AlNaSi2O6 jadeite (11-1), NaO termination above SiO | r2SCAN | computed Eg,surf: 4.37 eV
Ba3PtO6 (C2/m) | HSE06 | largest sphere-integrated Pt moment magnitude: 0.71 Bohr magnetons | largest sphere-integrated O moment magnitude: 0.22 Bohr magnetons
Ga4WTi5 (P4/mmm, No. 123) | r2SCAN | Fermi-level density of states: 0.38 per eV per atom
CdKSb (P4/nmm, No. 129), substitutional C impurity at the Sb site, under the most favorable growth conditions for the defect | r²SCAN+rVV10 with HSE06 band edges | defect formation energy E^f for a mid-gap Fermi level: 4.07 eV
CuCo7 (Fm-3m, No. 225) | BEEF-vdW | electronic DOS in a window of about ±0.2 eV centered on the Fermi energy: 1.208 states/eV per atom | spin polarization around the Fermi energy: -78.52 % | G_VRH: 81.52 GPa | isotropic Young's modulus in the Voigt–Reuss–Hill (VRH) scheme: 213.0 GPa | single-crystal elastic constant C11: 242.0 GPa | single-crystal elastic constant C12: 154.1 GPa
KVO2(SO4)·3H2O (P21), (100) surface, ending in O over H, 2 O and S, from the bulk band edges | HSE06 | surface EA: 4.14 eV
CdMg3Te4 (P-4m2, No. 115), Mg-on-Cd antisite | DD-RSH-CAM | (2+/0) CTL above the VBM: 0.06 eV | (2+/0) CTL below the CBM: 3.34 eV
bismuth pyrotitanate (Ima2, No. 46) | r²SCAN with spin–orbit coupling | spin splitting ΔEVB: 6 meV | spin-splitting coefficient αVB: 0.05 eV Å | spin splitting ΔCB: 10 meV | spin-splitting coefficient αCB: 0.19 eV Å
Zn3Se2S (Cc) | GW (G0W0 from r²SCAN) | computed band-gap energy: 2.94 eV
RbMg4Bi2Sb (P4/mmm) | r²SCAN with spin–orbit coupling | spin splitting ΔEVB: 0.00 meV | spin-splitting coefficient αVB: 0.00 eV Å | spin splitting ΔCB: 0.00 meV | spin-splitting coefficient αCB: 0.00 eV Å
VGaO3 (Cmcm, No. 63), absolute temperature 300 K | r²SCAN+U | phonon thermal conductivity in the a direction inside one 100 nm grain: 19 W/m-K | lattice thermal conductivity along the b axis within a single 100 nm grain: 7.5 W/m-K | lattice thermal conductivity κL of an individual 100 nm crystallite along the c axis: 12 W/m-K
calcium selenate (Cmce, No. 64), CB electrons | HSE06 with spin–orbit coupling | thermoelectric power at 300 K and a carrier density of 1e+18 cm⁻³: -414 uV/K | thermoelectric power at 300 K and a carrier density of 1e+19 cm⁻³: -222 uV/K | thermoelectric power at 300 K and a carrier density of 1e+20 cm⁻³: -74 uV/K
Mo on O-terminated diamond(110) | r²SCAN with HSE06 band edges (remark: this method failed its lab check) | Schottky barrier Φn: 3.25 eV | Schottky barrier Φp: 2.05 eV
Ga6Ag2Ba (Immm, No. 71) | r2SCAN | shortest Ga–Ga distance: 2.49 Å | shortest Ag–Ga bond length: 2.61 Å | shortest Ba–Ga bond length: 3.34 Å
NbIrCo (P63/mmc), at 4 GPa | r2SCAN | atomic volume: 13.6 Å³/atom
CuHfGe2 (P4/nmm, No. 129) | r2SCAN | Fermi-level density of states: 0.36 per eV per atom
U2RbO6 (Imma, No. 74) | r²SCAN+U | hull distance: 39 meV per atom | D_calc: 6.22 g/cm³
Al3Cu2FeZrHf2 (Amm2, No. 38) | r2SCAN | bulk modulus B0: 133 GPa
junction between AlAs and Al0.875Ga0.125As, strained to GaAs (110) | HSE06 with spin–orbit coupling | CBM of the second layer relative to the first layer: 0.0683 eV | VBM of the first layer relative to the second layer: -0.0766 eV | computed energy gap of the first layer: 1.97 eV | computed energy gap of the second layer: 1.96 eV
Hf7Sr2O16 (R-3, No. 148) | r²SCAN shifted to the HSE06 gap | refractive index in the long-wavelength limit: 2.00 | high-frequency dielectric constant: 4.01 | index of refraction at 589 nm: 2.03 | long-wavelength birefringence: 0.031 | birefringence value (Δn) at λ = 589 nm: 0.034 | Abbe value: 48
Mo2AgEuO8 (I-4, No. 82) | HSE06 | computed direct band gap: 1.96 eV
SnCuZr2 (P4/mmm, No. 123) | HSE06 | lowest ω_opt(Γ) (< 0 if imaginary): 88.37 1/cm
LuPd4In (F-43m), on the lattice of LuCu4In | HSE06 | lowest ω_opt(Γ) (< 0 if imaginary): -69.75 1/cm
GaSr6N5 (P6_3/mcm, No. 193) | r2SCAN | average electron effective mass: 0.35 m0
post-aragonite strontium carbonate | r2SCAN | electric field gradient Vzz at Sr: 8.43 ×10²¹ V/m² | EFG asymmetry parameter η at the Sr site: 0.43 | magnitude of CQ(Sr): 62.2 MHz | position of the highest-frequency peak in the strontium NQR spectrum: 10.2 MHz | electric field gradient Vzz at C: 2.95 ×10²¹ V/m² | EFG asymmetry parameter η at the C site: 0.01; vs measured: SrCO3 (Pnma): field gradient asymmetry 0.16 (for Sr, by nuclear magnetic resonance, on a powder), quadrupole coupling 8.4 MHz (for Sr, for ⁸⁷Sr, by nuclear magnetic resonance, on a powder)
Al3InP3As (Pmm2, No. 25) | GFN1-xTB (tight binding) | atomic volume: 22.6 Å³/atom
PtGe2(010) contact on orthorhombic CsPbBr3(010) | r²SCAN+rVV10 with HSE06 band edges (remark: this method failed a lab check: a barrier's change between two metals on one substrate) | Schottky barrier Φp: 0.86 eV
C10H12Co2N2O10 (P2_1/c, No. 14) | r²SCAN+rVV10 | mh* along c: 22 m0
In2ZnMg4Sr (R-3m, No. 166) | r2SCAN | magnitude of CQ(Zn): 5.24 MHz | position of the highest-frequency peak in the zinc NQR spectrum: 1.57 MHz | electric field gradient Vzz at In: 8.24 ×10²¹ V/m² | EFG asymmetry parameter η at the In site: 0.00 | magnitude of CQ(In): 154 MHz | position of the highest-frequency peak in the indium NQR spectrum: 25.6 MHz
Y2Si2O7 (Cm) | r2SCAN | magnetization M: 0.00 μB/atom
InBPSb (P2_1/m, No. 11) | PBEsol | lowest ω_opt(Γ) (< 0 if imaginary): -179.8 1/cm
V2Nb2SrO11 (Cm, No. 8), Sr 3d5/2 XPS peak | HSE06 | binding energy with respect to the top of the valence band: 129.62 eV